[r2SCAN] Zn5In2S8 in C2: modulus of rigidity (G) = 28 GPa, E-modulus = 72 GPa
[r2SCAN] CsK2Si2NH4F20 in P21: modulus of rigidity (G) = 4 GPa, E-modulus = 10 GPa
[r2SCAN] Ba2Au3Sn4Ge in P-4m2: modulus of rigidity (G) = 20.2 GPa, E-modulus = 54.5 GPa, Poisson ratio = 0.35, D_calc = 8.85 g/cc, B = 61.3 GPa, AU = 0.18
[r2SCAN+rVV10] ZrSnSeS3 in Pmn21: modulus of rigidity (G) = 18.9 GPa, E-modulus = 47.7 GPa, Poisson ratio = 0.26, D_calc = 4.41 g/cc, B = 25.4 GPa, AU = 4.8
[r2SCAN] La2InAlO6 in P21/c: modulus of rigidity (G) = 82.0 GPa, E-modulus = 212 GPa, Poisson ratio = 0.30, D_calc = 6.85 g/cc, B = 172 GPa, AU = 0.15
[r2SCAN] ScVNi2Sn2 in R3m: modulus of rigidity (G) = 67 GPa, E-modulus = 170 GPa
[r2SCAN] Ta4VMo5 in P4/mmm: modulus of rigidity (G) = 71.5 GPa, E-modulus = 195 GPa, Poisson ratio = 0.36, D_calc = 12.9 g/cc, B = 239 GPa, AU = 0.87
[r2SCAN] Ba4Ru3O10 in Cmce: modulus of rigidity (G) = 48.6 GPa, E-modulus = 127 GPa, Poisson ratio = 0.31, D_calc = 6.69 g/cc, B = 108 GPa, AU = 0.05; vs observed: bulk modulus 113.3 GPa (X-ray diffraction to 5.4 GPa)
[r2SCAN] GdPt in Pnma: modulus of rigidity (G) = 32.9 GPa, E-modulus = 89.6 GPa, Poisson ratio = 0.36, D_calc = 12.9 g/cc, B = 106 GPa, AU = 0.43
[r2SCAN] Ni3Pt in I4/mmm: modulus of rigidity (G) = 92.7 GPa, E-modulus = 244 GPa, Poisson ratio = 0.32, D_calc = 13 g/cc, B = 223 GPa, AU = 0.52
[r2SCAN] B in C2/m, without spin polarization: modulus of rigidity (G) = 188 GPa, E-modulus = 435 GPa; vs observed: B (phase not stated): shear modulus 170 GPa (296 K, fiber), Young's modulus 440 GPa (298 K)
[r2SCAN] TaN in P-62m: modulus of rigidity (G) = 199 GPa, E-modulus = 497 GPa; vs observed: Young's modulus 575.65 GPa (ε, 293 K)
[r2SCAN] BaBeB5 in P4mm: modulus of rigidity (G) = 97 GPa, E-modulus = 229 GPa
[r2SCAN] Y6AlSi2 in Immm: modulus of rigidity (G) = 39.6 GPa, E-modulus = 98.0 GPa, Poisson ratio = 0.24, D_calc = 4.36 g/cc, B = 62.0 GPa
[r2SCAN] Zr6Si2B in P-62m: modulus of rigidity (G) = 79.3 GPa, E-modulus = 198 GPa, Poisson ratio = 0.25, D_calc = 6.05 g/cc, B = 132 GPa, AU = 0.07
[r2SCAN] LaPd6Te2 in I4mm: modulus of rigidity (G) = 23.3 GPa, E-modulus = 64.6 GPa, Poisson ratio = 0.38, D_calc = 9.35 g/cc, B = 92.2 GPa, AU = 0.17
[r2SCAN] HfZrAu2 in P4mm: modulus of rigidity (G) = 63.9 GPa, E-modulus = 167 GPa, Poisson ratio = 0.31, D_calc = 14.1 g/cc, B = 144 GPa, AU = 0.60
[r2SCAN+rVV10] C12H12AlCl2N in P21: modulus of rigidity (G) = 4.8 GPa, E-modulus = 12.6 GPa, Poisson ratio = 0.31, D_calc = 1.45 g/cc, B = 10.6 GPa, AU = 2.2
[r2SCAN] ThCoSi3 in I4mm: modulus of rigidity (G) = 78.7 GPa, E-modulus = 199 GPa, Poisson ratio = 0.26, D_calc = 7.63 g/cc, B = 139 GPa, AU = 0.05
[r2SCAN] MnFeRhSi in F-43m: modulus of rigidity (G) = 92.1 GPa, E-modulus = 237 GPa, Poisson ratio = 0.29, D_calc = 8.23 g/cc, B = 184 GPa, AU = 0.58
[r2SCAN] vaterite-type YBO3 in C2/c: modulus of rigidity (G) = 102 GPa, E-modulus = 257 GPa, Poisson ratio = 0.26, D_calc = 4.50 g/cc, B = 174 GPa, AU = 0.18; vs observed: bulk modulus 164 GPa (monoclinic pseudo-vaterite, high-pressure powder XRD)
[r2SCAN] PbCu4(AsO4)3 in P-1: modulus of rigidity (G) = 37.0 GPa, E-modulus = 96.4 GPa, Poisson ratio = 0.30, D_calc = 5.85 g/cc, B = 76.1 GPa, AU = 0.84
[r2SCAN] RuZn3 in I4/mmm: modulus of rigidity (G) = 72.3 GPa, E-modulus = 187 GPa, Poisson ratio = 0.30, D_calc = 9.13 g/cc, B = 152 GPa, AU = 0.86
[r2SCAN] Y3CuAl3Sn2 in P-62m: modulus of rigidity (G) = 47.1 GPa, E-modulus = 118 GPa, Poisson ratio = 0.25, D_calc = 5.49 g/cc, B = 77.9 GPa, AU = 0.51
[r2SCAN+rVV10] La8SiSb5 in I-4: modulus of rigidity (G) = 29.5 GPa, E-modulus = 75.9 GPa, Poisson ratio = 0.28, D_calc = 6.53 g/cc, B = 58.6 GPa, AU = 0.27
[r2SCAN] HfVAs in Pnma: modulus of rigidity (G) = 98.2 GPa, E-modulus = 238 GPa, Poisson ratio = 0.21, D_calc = 10.4 g/cc, B = 136 GPa, AU = 0.48
[r2SCAN] Cs2PO3F in Pnma: modulus of rigidity (G) = 10.7 GPa, E-modulus = 28.4 GPa, Poisson ratio = 0.32, D_calc = 4.12 g/cc, B = 26.2 GPa, AU = 0.24
[r2SCAN] Ti16N17 in P-6m2: modulus of rigidity (G) = 194 GPa, E-modulus = 477 GPa
[r2SCAN] CuMnCrS4 in Imma: modulus of rigidity (G) = 43.7 GPa, E-modulus = 113 GPa, Poisson ratio = 0.30, D_calc = 4.16 g/cc, B = 92.9 GPa, AU = 0.09